Ba2Sn (space group Pnma), (100) surface, ending in Ba over Ba and 2 Sn, from the bulk band edges / r2SCAN meta-GGA / surface ionization energy: 1.9 eV
In2ZrTiF10 (space group Cm) / r2SCAN meta-GGA (remark: doubtful) / electron effective mass: 8.88 m_e
MgHg2S3 (space group Immm), on the lattice of MgCd2S3 / r2SCAN meta-GGA / min. optical phonon freq. at Γ (imag. as negative): 34.08 cm⁻¹
La$_{2}$Pt$_{2}$Mg intermetallic (space group Immm) / DFT (PBEsol) / min. optical phonon freq. at Γ (imag. as negative): 77.77 cm⁻¹
Tl$_{6}$SI$_{4}$ (space group P4/mnc) / PBE0 / atomic volume: 40 Å³ per atom [observed: volume = 36.69 Å³/atom (293 K, diffraction)]
AlVMoO6 (space group P42nm) / r2SCAN+U / F$_{vib}$(50 K): 77 meV atom⁻¹ / F$_{vib}$(100 K): 76 meV atom⁻¹ / F$_{vib}$(200 K): 71 meV atom⁻¹ / F$_{vib}$(298 K): 58 meV atom⁻¹ / F$_{vib}$(600 K): -13 meV atom⁻¹ / F$_{vib}$(1000 K): -161 meV atom⁻¹
amorphous Hf–Sc–O–N (30.3 at.% Hf, 6.7 at.% Sc, 47.9 at.% O and 15.1 at.% N) / r2SCAN+rVV10 (remark: a learned potential made the glass) / average BEC of Hf: 4.91 e / average BEC of N: -3.23 e / average BEC of O: -2.62 e / average BEC of Sc: 3.81 e
cesium aluminum antimonide Cs$_{6}$AlSb$_{3}$ (space group P2$_{1}$/m), temperature: 300 K / r2SCAN+rVV10 / κ$_{L}$ along a: 0.36 W/m·K / lattice thermal conductivity along the b axis: 0.44 W/m·K / κ$_{ph}$ ∥ c: 0.35 W/m·K
ordered Mg$_{0.25}$Cd$_{0.5}$Zn$_{0.25}$S$_{0.25}$Se$_{0.75}$ (space group Pm) / DFT (PBEsol) / atomic volume: 25 Å³ per atom
cesium lanthanum terbium telluride Cs$_{3}$LaTb$_{2}$Te$_{6}$ (space group C2/m) / r2SCAN+rVV10 / hole effective mass along a: 0.44 m_e / m$_{h}$* along b: 0.45 m_e / effective mass of holes along c*: 2.8 m_e
TiAg$_{2}$Zn$_{4}$ intermetallic (space group Cmmm) / r2SCAN meta-GGA / plasma frequency: 5.00 eV / rms electron group velocity at E$_{F}$: 6.63 ×10⁵ m/s / interconnect figure of merit ρλ: 14.0 ×10⁻¹⁶ Ω m² / ω$_{p}$,min: 4.80 eV / maximum plasma energy ħω_p: 5.23 eV / product of resistivity and electron mean free path along the most favourable axis: 12.7 ×10⁻¹⁶ Ω m²
MgCdO2 (space group R-3m) / HSE06 hybrid DFT / calculated minimum vertical gap between the valence and conduction bands: 3.42 eV / calculated band-gap energy (incl. SOC): 2.93 eV